Measurements on HgS (F-43m) find an optical gap of 0.54 eV (film, absorption edge from transmission and reflection). Calculations on zinc blende HgS (in the unit cell of CdS) with PBE0 yield a calculated bandgap energy of 1.2 eV. Calculations on Li8ZrO6 (R-3) with HSE06 yield a calculated bandgap energy of 6.7 eV. With LDA, we obtain for ordered Ta0.5Nb0.5S2 (P2/m, no. 10) a calculated bandgap energy of 0.0 eV. With PBE, we obtain for LiMg5Sn3 (Imm2, no. 44) a calculated bandgap energy of 0.0 eV. With PBEsol, we obtain for LaBe2H7 (Cm, no. 8) a calculated bandgap energy of 2.1 eV. In experiments on unstrained BN (zincblende, F-43m), the band gap is 6.4 eV (300 K). With GW (G0W0 from PBE), we obtain for BN (F-43m) (-2% biaxial strain in the (001) plane) a calculated bandgap energy of 5.8 eV. Measurements on ZnO (zinc blende, F-43m) at ambient pressure find a band gap of 3.27 eV. With HSE06@PBE, we obtain for zinc blende ZnO (at 10 GPa) a calculated bandgap energy of 2.6 eV. Calculations on NaDyTi2O6 (P21/m) with HSE06 (remark: 4f levels left out) yield a calculated bandgap energy of 4.1 eV. Calculations on K2NaLi(O2)2 (C2) with r2SCAN yield a calculated bandgap energy of 2.4 eV. With HSE06, we obtain for Ba(NO2)Cl (Pmmn, no. 59) a calculated bandgap energy of 3.7 eV. With HSE06+D3, we obtain for cubic perovskite AgNiF3 (Pm-3m, no. 221) a calculated bandgap energy of 3.6 eV. Calculations on PdAu4 (I4/m) with r2SCAN yield a calculated bandgap energy of 0.0 eV. With HSE06, we obtain for CaBiF7 (Imma, no. 74) a calculated bandgap energy of 4.2 eV. With r2SCAN, we obtain for Nb3Ru5B2 (P4/mbm, no. 127) a calculated bandgap energy of 0.0 eV. Experimentally, CdSb2O6 (P-31m) has a band gap of 3.48 eV (powder, diffuse reflectance). With HSE06, we obtain for CdSb2O6 (P4_2/mnm, no. 136) a calculated bandgap energy of 2.0 eV. With rev-vdW-DF2, we obtain for Ca2(CN2)I2 (C2/m, no. 12) a calculated bandgap energy of 3.7 eV. With PBE, we obtain for CsBi (I4_1/a, no. 88) a calculated bandgap energy of 0.4 eV. Calculations on Ta5NbN3 (Cm) with PBEsol yield a calculated bandgap energy of 0.0 eV. Calculations on YAs (F-43m, no. 216) with HSE06 yield a calculated bandgap energy of 2.3 eV. Calculations on Li2AgP (F-43m, no. 216) with HSE06 yield a calculated bandgap energy of 1.0 eV. With HSE06, we obtain for chromatite (CaCrO4) a calculated bandgap energy of 3.7 eV. Calculations on Tl4SrV2O8 (P2_1, no. 4) with r²SCAN+rVV10 yield a calculated bandgap energy of 2.9 eV. Calculations on MnCu (P4/nmm, no. 129) with r²SCAN+rVV10 yield a calculated bandgap energy of 0.0 eV. Experiment gives MgO (Fm-3m) a band gap of 7.8 eV (magnesia). Calculations on periclase (MgO) with PBE0@PBE yield a calculated bandgap energy of 7.2 eV.